triclinic C₂H₁₄F₄O₅TeZr (#2) / optB86b-vdW / calculated minimum direct energy gap: 4.188 eV
tetragonal Fe₃Rh₄Ti (#123) / r2SCAN meta-GGA / absorption cross section per unit volume of a small sphere in water from 400 to 700 nm: 8.1 μm²/μm³ / absorption cross section per unit volume of a small sphere in water from 700 to 1350 nm: 3.2 μm²/μm³
monoclinic AsNa₂SbTe₄ (#10) / r2SCAN+rVV10 / mean Bader atomic volume of sodium: 10.3 Å³ / mean Bader atomic volume of antimony: 24.4 Å³ / mean Bader atomic volume of arsenic: 20.5 Å³ / mean Bader atomic volume of tellurium: 43.0 Å³
monoclinic Al₇N₈Y (#8), calcium substitutional on aluminum / the study of a defect (r2SCAN, along one configuration coordinate) / FWHM of the defect emission band at 300 K: 0.55 eV / Huang–Rhys parameter S of the defect center: 11.1
NiAs-type SbTi / r2SCAN meta-GGA / DOS at E_F: 0.77 per eV per atom
trigonal GdK₂O₈RbV₂ (#164) / r2SCAN meta-GGA / C11: 109 GPa / C12: 32.4 GPa / C13: 23.9 GPa / C33: 73.0 GPa / C44: 20.6 GPa / C14: -7.5 GPa
monoclinic BaO₉Te₄ (#15), chlorine substitutional on oxygen, 8f site at (0.11, 0.26, 0.43) / HSE06 hybrid DFT / ε(+/-) − E_v: 2.53 eV / E_c − ε(+/-): 1.77 eV
tetragonal AlLa₂Ni₄Si₃ (#115) / r2SCAN meta-GGA / lanthanum 5d density of states at the Fermi energy per eV per lanthanum atom: 0.80 / lanthanum 4f density of states at the Fermi energy per eV per lanthanum atom: 0.074 / nickel 3d density of states at the Fermi energy per eV per nickel atom: 0.62 / aluminum 3p density of states at the Fermi energy per eV per aluminum atom: 0.61 / silicon 3p density of states at the Fermi energy per eV per silicon atom: 0.47
rhombohedral CuInS₂ (#160) / r2SCAN meta-GGA / E_f: -0.57 eV atom⁻¹; vs experiment: CuInS2 (I-42d): formation enthalpy = -221.7 kJ/mol
monoclinic N₃Ti₄Zn₃Zr₂ (#15) / r2SCAN meta-GGA / Zr magnetic moment: 0.10 μB
orthorhombic Au₂Mg₃Pd₃ (#47) / r2SCAN meta-GGA / Mg–Pd nearest-neighbor distance: 2.67 Å / Mg–Au nearest-neighbor distance: 2.80 Å
monoclinic C₂NZr₈ (110) surface (#12), top layer half a plane of N, then Zr / r2SCAN meta-GGA / vacuum work function: 3.27 eV
tetragonal BeTe₂Zn (#115), -0.75% uniaxial strain parallel to [001] / DFT (PBEsol) / mean atomic volume: 24.9 Å³/atom
NiBe3 (P21/m) / anisotropic Eliashberg theory in r2SCAN / T_c (anisotropic Eliashberg, r2SCAN, any SOC correction included): 0.6 K
tetragonal AlNi₉Ta₂ (#123) / r2SCAN meta-GGA / tantalum 5d density of states at the Fermi energy per eV per tantalum atom: 1.09 / nickel 3d density of states at the Fermi energy per eV per nickel atom: 0.40 / aluminum 3p density of states at the Fermi energy per eV per aluminum atom: 0.48
lindbergite (MnC₂O₄·2H₂O) / r2SCAN+U+rVV10 (remark: without LO-TO splitting) / ω_max(Γ): 3507 cm-1
trigonal Br₆KReTl (#163) / HSE06 hybrid DFT / calculated E_gap: 2.69 eV
NaIrSe2 (R3m) / PET-OMat-S (machine-learned potential) (remark: without LO-TO splitting) / ω_max(Γ): 246 cm-1
La2Pd5Si2 (P4/mmm) / r2SCAN meta-GGA / unscreened plasma energy of the conduction electrons: 3.72 eV / smallest eigenvalue of the unscreened plasma frequency tensor: 3.28 eV / lowest bulk plasmon energy: 12.72 eV / −ε′/ε″ (633 nm): 0.18 / opaque-surface solar absorptance α_sol: 44 % / VLT (10 nm film): 24 %
orthorhombic B₆TiW₄ (#65) / r2SCAN meta-GGA / G: 223 GPa / tensile modulus: 548 GPa / Poisson's ratio: 0.23 / density: 13 g/cm³ / bulk modulus: 337 GPa / universal anisotropy index A^U: 0.18
rhombohedral AgPSr₂ (#166) / r2SCAN+rVV10 / ΔE(VB1–VB2): 0.00 eV
hexagonal K₂Se₂ (#189) / r2SCAN and r2SCAN+rVV10 (remark: signs depend on the cell's orientation) / purely electronic Pockels coefficient r11: 0.04 pm/V
ScCo on O-terminated diamond(110) / r2SCAN with HSE06 band edges (remark: this method failed its lab check) / E_c − E_F at the interface: 3.59 eV / E_F − E_v at the interface: 1.71 eV
alpha-cristobalite O₂Si (#92), +1% uniaxial strain parallel to [001] / AM05 / mean atomic volume: 15.6 Å³/atom; vs experiment: unstrained O2Si (P41212): volume = 14.35 Å³/atom (diffraction)